Y3ZnIn2 (P4/mmm); r²SCAN; states at the Fermi level per eV per atom of its element (Y 4d): 0.84; states at the Fermi level per eV per atom of its element (Zn 3d): 0.015; states at the Fermi level per eV per atom of its element (In 5s): 0.035; states at the Fermi level per eV per atom of its element (In 5p): 0.18
BiTeI (P3m1); r²SCAN + spin-orbit coupling (remark: The undoped crystal's own electrons and holes change the coefficient by 10 μV/K or more up to 10¹⁹ per cm³ at 600 K and up to 10¹⁹ at 900 K, and the second set's often at heavier doping and lower temperature too. Those values, of which some even have their sign reversed, hang on the gap, and on giving electrons and holes the same relaxation time. r2SCAN usually makes a gap too narrow. HSE06 gives these bands a gap of 0.44 eV); undoped conductivity over relaxation time (a, 300 K): 0.0027 ×10¹⁸ per Ω m s; undoped conductivity over relaxation time (a, 600 K): 0.19 ×10¹⁸ per Ω m s; undoped conductivity over relaxation time (a, 900 K): 1.0 ×10¹⁸ per Ω m s; undoped conductivity over relaxation time (c, 300 K): 0.00070 ×10¹⁸ per Ω m s; undoped conductivity over relaxation time (c, 600 K): 0.045 ×10¹⁸ per Ω m s; undoped conductivity over relaxation time (c, 900 K): 0.22 ×10¹⁸ per Ω m s
Ag2PtZrO5 (Pnma); r²SCAN; density: 8.09 g/cm³; energy above competing phases: 67 meV/atom; cohesive energy: 4.92 eV/atom
Mg6LaIn2 (P4/mmm), neutral La vacancy, 36-atom cell; r²SCAN; density of states within about 0.4 eV of the Fermi level: 0.398 states/eV per atom
CsKTl2Se4 (I422), I422 order with 100% unlike pairs; HSE06; volume: 33.0 Å³/atom
Gd2RuPt (P4/mmm); r²SCAN; states at the Fermi level per eV per atom of its element (Gd 5d): 0.21; states at the Fermi level per eV per atom of its element (Gd 4f): 0.010; states at the Fermi level per eV per atom of its element (Ru 4d): 0.23; states at the Fermi level per eV per atom of its element (Pt 5d): 0.079
HfZrO4 (Pc), W on Hf's site next to interstitial H, an ordered alloy; r²SCAN (remark: some electrons of W_Hf–H_i(-5) may be the host's own; W_Hf–H_i(-5) may not be converged; the host may rearrange around W_Hf–H_i(-5)); metastable transition level above valence band (-4/-5): 4.24 eV
Sc2RuAl (P4/mmm); r²SCAN; quadrupole coupling size (Ru): 45.2 MHz; highest NQR line (Ru): 13.6 MHz; field gradient Vzz (Al): -0.24 ×10²¹ V/m²; field gradient's asymmetry (Al): 0.00; quadrupole coupling size (Al): 0.855 MHz; highest NQR line (Al): 0.256 MHz
C14H6Ag2N2NiO10 (P-1); r²SCAN+rVV10 shifted to the HSE06 gap; refractive index at long wavelengths: 1.88; electronic permittivity: 3.52; refractive index at 589 nm: 1.93; birefringence at long wavelengths: 0.278; birefringence at 589 nm: 0.321; Abbe number: 19
WRu12 (Im-3); r²SCAN+SOC (remark: doubtful: it includes the strain energy of another functional's geometry); formation energy: 0.26 eV/atom
Pb5Ge3O11 (P3); PBE; volume: 18.2 Å³/atom [experiment: volume = 16.76 Å³/atom (diffraction)]
Sr2ZnP2 (Cmc2_1), lithium replacing strontium, position 4a, x/a = 0, y/b = 0.03, z/c = 0; r²SCAN+rVV10 with HSE06 band edges; transition level above valence band (0/-1): 0.02 eV; transition level below conduction band (0/-1): 1.52 eV
WVSiGe (Pmm2); PBEsol; elastic Debye temperature: 343.0 K
Ac6PuO12 (R-3); r²SCAN; magnetic moment: 0.11 μB/atom
CaAgSb (F-43m); PET-OMAD-S (machine-learned potential) (remark: without LO-TO splitting); highest zone-center phonon: 187 cm-1
CsAgS (P6_3/mmc); PBEsol; elastic constant C13: 15.88 GPa; elastic constant C33: 49.00 GPa; elastic constant C44: 15.51 GPa; Poisson's ratio (Hill average): 0.274; longitudinal speed of sound in a polycrystal: 3.423 km/s; transverse speed of sound in a polycrystal: 1.911 km/s
Na2AgRhO4 (P2/m); r²SCAN; largest spin moment within a sphere: 0.43 μB
MgCo2BiO6 (R3), at 12 GPa; PBEsol+DMFT; largest lasting moment of a d shell in the paramagnet: 0.142 μB; largest instantaneous moment of a d shell: 1.231 μB; mass enhancement of the quasiparticles: 1.224
KSb0.25Nb0.75O3–BaTiO3 heterointerface on SrTiO3(001); a dielectric-dependent hybrid + spin-orbit coupling (remark: this method failed a lab check: barrier for electrons); electron barrier from the first layer into the second: 0.549 eV
GaAl2B2P5 (R3m); GW (G₀W₀@r²SCAN); onset of strong absorption (10 per μm): 3.663 eV; reflectance at 589 nm: 25.61 %; refractive index at 589 nm: 3.049; extinction coefficient at 589 nm: 0.002; refractive index at 193 nm: 2.754; extinction coefficient at 193 nm: 3.534
Li2HfF6 (P312); r²SCAN; formation energy: -3.71 eV/atom
geikielite (MgTiO3) (R-3); r²SCAN+U (on a learned potential's structures, which DFT didn't relax again where its forces were small, with any size correction from that potential's own relaxations); migration barrier for O by vacancies in all three directions: 1.47 eV
Bi2Te (P-3m1); r²SCAN; shear modulus: 10 GPa; Young's modulus: 28 GPa
Sr3WP4 (R3c); r²SCAN; formation energy: -0.94 eV/atom